Within AM05, alpha-GeTe (R3m) (at 2 GPa) is found to have an average volume per atom of 25.3 Å³/atom. Measurements on GeTe (Fm-3m) at ambient pressure find a volume of 27.16 Å³/atom (diffraction).
LuTaCo6B4 (P6/mmm) (spin-restricted) was studied in r²SCAN, where its average volume per atom equals 10.0 Å³/atom.
Ca5Ni2Pb (I4/mcm) (no spin) was studied in r²SCAN, where its average volume per atom equals 27.4 Å³/atom.
Within r²SCAN, HfTc2Sb (Fm-3m) is found to have an average volume per atom of 16.8 Å³/atom.
Within r²SCAN, NaCuP (P63/mmc) is found to have an average volume per atom of 18.6 Å³/atom.
reidite (ZrSiO4) (I41/a) was studied in PET-OMAD-S (machine-learned potential), where its average volume per atom equals 9.8 Å³/atom. As measured, it has a volume of 9.81 Å³/atom (diffraction).
La3PtTeI2 (R3m) was studied in optB86b-vdW, where its average volume per atom equals 34.6 Å³/atom.
Within r²SCAN, SrLaH6 (R-3m) is found to have an average volume per atom of 11.5 Å³/atom.
Within GFN1-xTB (tight binding), hexagonal close-packed Ag (+1% (0001) biaxial strain) is found to have an average volume per atom of 19.1 Å³/atom. Measurements on unstrained Ag (P63/mmc) find a volume of 17.81 Å³/atom (diffraction).
Cs2Li2Al3Cl13 (P1) was studied in r2SCAN+rVV10, where its average volume per atom equals 26.8 Å³/atom.
γ-CuBr (F-43m) (at 2 GPa) was studied in SevenNet-0 (machine-learned potential), where its average volume per atom equals 22.3 Å³/atom. Experimentally, CuBr (F-43m) at ambient pressure has a volume of 23.09 Å³/atom (diffraction).
PbTiO2Se (Pmm2) was studied in SevenNet-l3i5 (machine-learned potential), where its average volume per atom equals 18.6 Å³/atom.
Within r²SCAN, L12 HfIr3 (-1.2% (001) biaxial strain) is found to have an average volume per atom of 15.1 Å³/atom. As measured, unstrained HfIr3 (Pm-3m) has a volume of 15.23 Å³/atom (diffraction).
Sc2FeAlSi (Imm2) was studied in r²SCAN, where its average volume per atom equals 17.4 Å³/atom.
Within r2SCAN+rVV10, γ-SnF2 is found to have an average volume per atom of 17.4 Å³/atom. In experiments on SnF2 (P212121), the volume is 18.11 Å³/atom (diffraction).
Within MACE-MPA-0 (machine-learned potential), NaH3SO5 (Cc) is found to have an average volume per atom of 11.5 Å³/atom. Measurements on NaH3SO5 (Cc) find a volume of 10.83 Å³/atom (diffraction).
Within r²SCAN, LiCo3S4 (I-42m) is found to have an average volume per atom of 18.0 Å³/atom.
Within r²SCAN, fluorite-type PbO2 is found to have an average volume per atom of 12.5 Å³/atom. Experiment gives PbO2 (P42/mnm) a volume of 13.88 Å³/atom (diffraction).
Ca5Ga6Te2 (R-3m) was studied in r²SCAN, where its average volume per atom equals 25.6 Å³/atom.
Fe5F12 (C2/m) was studied in GGA-PBE, where its average volume per atom equals 13.4 Å³/atom.
K2CrCl6 (I4/mmm) was studied in r2SCAN+rVV10, where its average volume per atom equals 24.4 Å³/atom.
Within r²SCAN, Ni2Ru3Be4P (R-3m) is found to have an average volume per atom of 10.3 Å³/atom.
Ca3Ni7In2 (R3m) was studied in r²SCAN, where its average volume per atom equals 15.8 Å³/atom.
Within GGA-PBEsol, Nb2InC MAX phase (P63/mmc) is found to have an average volume per atom of 15.5 Å³/atom.